Simulation summary

ScInAl2O6 (space group P-3m1), external pressure of 8 GPa by HSE06 hybrid DFT => calculated band gap 4.99 eV
Cd3Hg2ZnTe6 (space group P3m1), (0001)-plane biaxial strain: +2.4% by HSE06 hybrid DFT => calculated band gap 0.72 eV
La12Co6Au (space group Im-3) by r2SCAN meta-GGA => calculated band gap 0.00 eV
MgPd4Cu3 (space group P4/mmm) by r2SCAN meta-GGA => calculated band gap 0.00 eV
ZnTe (space group P-1) by HSE06 hybrid DFT => calculated band gap 2.11 eV; vs experiment: ZnTe (zincblende, F-43m): band gap 2.3 eV
AsH4Br (space group P4/nmm), same cell size and shape as PH4Br by DD-RSH-CAM => calculated band gap 6.01 eV
Co2Ni3Pt (space group R-3m) by HSE06 hybrid DFT => calculated band gap 0.00 eV
Ba2BiTaO6 (space group R-3), external pressure of 4 GPa by evGW0@PBEsol => calculated band gap 3.60 eV; vs experiment: Ba2BiTaO6 (R-3): band gap 3.2 eV (film, 40 nm, optical absorption)
BaCrSe3 (space group C222_1) by HSE06 hybrid DFT => calculated band gap 0.00 eV
CoSb3 (space group Im-3), at 0.5 GPa by HSE06 hybrid DFT => calculated band gap 0.69 eV; vs experiment: CoSb3 (Im-3): band gap 0.04 eV (from Shubnikov-de Haas data, p-type)
RbLaS2 (space group R-3m) by G0W0 with spin-orbit coupling => calculated band gap 4.08 eV; vs experiment: RbLaS2 (R-3m): band gap 3.84 eV (doped, band edge in photoluminescence excitation)
EuLuCuTe3 (space group Cmcm) by HSE06 hybrid DFT => calculated band gap 0.96 eV
NbSi2 (space group Cmcm) by MS-PBEl => calculated band gap 0.00 eV; vs experiment: NbSi2 (P6222): band gap 0 eV (a metal, no gap)
V6WPd (space group Fmmm) by HSE06 hybrid DFT => calculated band gap 0.00 eV
PdRhIn2 (space group Fm-3m), on the lattice of PdNiIn2 by HSE06 hybrid DFT => calculated band gap 0.00 eV
GdCo2Si2 (space group P4/mmm), same cell size and shape as GdIr2Si2 by DFT (PBEsol) => calculated band gap 0.00 eV
K5DyO4 (space group Pmmn) by HSE06 hybrid DFT (remark: 4f levels left out) => calculated band gap 3.46 eV
delafossite AuAlO2 (space group R-3m) by r2SCAN meta-GGA => calculated band gap 0.94 eV
titanite-type CaGe2O5 (space group C2/c), at 4 GPa by r2SCAN meta-GGA => calculated band gap 3.62 eV
Mg2PtAg3O6, (010) film, about 14 Å thick ({11-20} on the underlying hexagonal axes), with Sr for the outermost Mg by HISS => calculated band gap 0.00 eV
Ba2La2Cu2Fe2O11 (space group P4mm) by HSE06 hybrid DFT => calculated band gap 0.00 eV
Ba3Fe2O5Br2 (space group I2_13) by HSE06 hybrid DFT => calculated band gap 4.48 eV
Co2Se3 (space group P2_1/m), -0.5% axial strain in the [001] direction by PBEsol+DMFT => calculated band gap 0.00 eV
Mg5FeCl12 (space group C2/m) by HSE06 hybrid DFT => calculated band gap 3.76 eV